Within HSEsol, a two-dimensional crystal of CaCdI₄ (#10) (4 layers) is found to have a CBM depth below vacuum of 3.90 eV. NbSiC₂ (#115) was studied in DFT-PBEsol, where its bulk modulus B_0 equals 198 GPa. YCuSi (#194) was studied in DFT-PBEsol, where its minimum eigenvalue of the electron-phonon resistivity tensor ρ_e-ph at 300 K equals 30.51 μΩ·cm, its ρ_max/ρ_min over crystal directions equals 2.56, its Ziman resistivity ρ_e-ph at T = 77 K equals 5.45 μΩ·cm, its temperature coefficient of the phonon-limited resistivity at 300 K equals 0.37 % per K, its Drude relaxation time at 300 K equals 12.7 fs and its Drude plasma frequency ω_p from PBEsol equals 3.17 eV. moëloite (Pb₆Sb₆S₁₇) was studied in DFT-r2SCAN, where its atomic volume equals 25.4 Å^3/atom. As measured, Pb6Sb6S17 (P21212) has a volume of 24.61 Å³/atom (diffraction). Ac2SnTe4Se3 (P21/m) was studied in r2SCAN+rVV10, where its enthalpy of formation equals -1.26 eV per atom. Th₄O₄SeS₃ (#107) was studied in DFT-r2SCAN, where its direction-averaged hole mass m_h (harmonic mean) equals 0.427 mₑ, its maximum zone-centre vibrational frequency of the computational cell equals 509.6 1/cm and its ΔE_mix vs. P4/nmm ThOSe and P4/nmm ThOS equals 7.917 meV per atom. Within r2SCAN+U, CoMnF₄ (#10) is found to have a net magnetization of 0.79 T and an energy by which FM order is favored over the best competing order of -16 meV per magnetic atom. Within PW91, Ga₂Al₃P₃As₂ (#44) (remark: doubtful: it includes the strain energy of another functional's geometry) is found to have an enthalpy of formation of -0.52 eV per atom. Within r2SCAN+U, Sr₂NiPoO₆ (#14) is found to have an enthalpy of formation of -2.00 eV per atom. Within DFT-r2SCAN, Ca₂Au₂ZnAs (#26) (no spin) is found to have an enthalpy of formation of -0.83 eV per atom. SrCa2PN (Pnma) was studied in DFT-HSE06, where its calculated E_g equals 1.82 eV. D022 vanadium trialuminide was studied in DFT (LDA) (remark: doubtful), where its electronic DOS in a window of about ±0.2 eV centered on the Fermi energy equals 0.202 states/eV per atom. GdNi₂Sn₂ (#129) was studied in DFT-r2SCAN, where its magnetic moment equals 0.00 Bohr magnetons per atom. Within DFT-r2SCAN, KO₃Br (#160) (+3.6% biaxial strain in the (0001) plane, other dimensions held) is found to have a calculated min. direct gap of 4.335 eV. ScAl₂N₃ (#36) was studied in DFT-r2SCAN, where its calculated smallest direct band-gap energy E_g,dir equals 3.34 eV. Within DFT-PBEsol, AlHfC₂ (#187) is found to have an atomic volume of 13.1 Å^3/atom. Within r2SCAN+U, MnGeO₂(OH)₂ (#43) is found to have a maximum altermagnetic splitting ΔE_max of 0.23 eV, a mean altermagnetic spin-splitting energy ⟨ΔE⟩ of 0.051 eV and an energy of the lowest non-altermagnetic order relative to the lowest altermagnetic order of 3.6 meV per magnetic atom. Within DFT-PBEsol, ordered Hg₀.₅Cd₀.₅S (#156) is found to have a frequency of the lowest Γ-point optical mode (negative values denote imaginary frequencies) of 30.77 1/cm, an average κ_L at 300 K of 2.022 W/m·K, a 300 K lattice thermal conductivity (LTC) transverse to the c axis of 2.229 W/m·K, a phonon thermal conductivity along the c-axis at 300 K of 1.608 W/m·K and a mean κ_lat of the monoisotopic crystal at T = 300 K of 2.047 W/m·K. Within r2SCAN+rVV10, ScZrTe₄I (#25) is found to have a magnetic moment of 0.00 Bohr magnetons per atom. Within r2SCAN with spin-orbit coupling, Rb₃AuPb₄H₂ (#115) is found to have a r2SCAN+SOC band gap of 0.19 eV. Within vdW-DF2, TaPtSe2Te2 (P2/m) is found to have a calculated E_g of 0.00 eV. Within DFT (LDA), diindium pentatelluride (#87) (+1.5% uniaxial strain along [001]) is found to have an energy relative to the unstrained structure of 1.241 meV per atom and a longitudinal stress in uniaxial tension (+) or compression (−) of 0.804 GPa. rock-salt columbium carbide (at 2 GPa) was studied in MEAM (force field) (remark: without LO-TO splitting), where its highest Γ-point phonon frequency equals 532 1/cm. Experiment gives NbC (Fm-3m) at ambient pressure a zone-centre TO phonon of 17 THz (zone-centre optical mode, TO and LO not distinguished). Within DFT-r2SCAN, Ca₄Fe₄O₁₁ (#1) is found to have a theoretical density of 4.29 g/cm^3, a cohesive energy per atom of 5.37 eV per atom and a N(E_F) of 0.032 per eV per atom. Within DFT-r2SCAN, YZn₂Ge₂ (#164) is found to have a theoretical density of 6.01 g/cm^3 and a N(E_F) of 0.364 per eV per atom. ScCu₄Si (#216) was studied in DFT-r2SCAN, where its theoretical density equals 6.76 g/cm^3, its formation energy ΔE_cp relative to the most competing phases equals 223 meV per atom, its cohesive energy per atom equals 4.17 eV per atom and its N(E_F) equals 0.67 per eV per atom. Ni3S2Br2 (P63mc) was studied in r2SCAN+rVV10, where its maximum local moment m_max equals 1.38 μ_B and its net magnetization equals 0.00 T. A sheet of WMoSe4 (C2/m) (2 layers) was studied in PBE+D3(BJ), where its cleavage energy equals 0.58 J/m2. CaMnGe (#129) was studied in DFT-r2SCAN, where its calculated smallest direct band-gap energy E_g,dir equals 0.28 eV. Within PBEsol on HSE06 bands+SOC, GaBP₂ (#115) (-0.5% biaxial strain in the (001) plane) (remark: doubtful) is found to have an average in-plane electron mobility at 300 K (strain plane) of 907.0 cm2/V·s and a hole mobility perpendicular to the strained plane at 300 K of 739.4 cm2/V·s. CrRuRhSb (#216) was studied in DFT-r2SCAN, where its atomic volume equals 15.2 Å^3/atom. Within DFT-r2SCAN, RbNaCdO₂ (#62) is found to have an atomic volume of 17.0 Å^3/atom.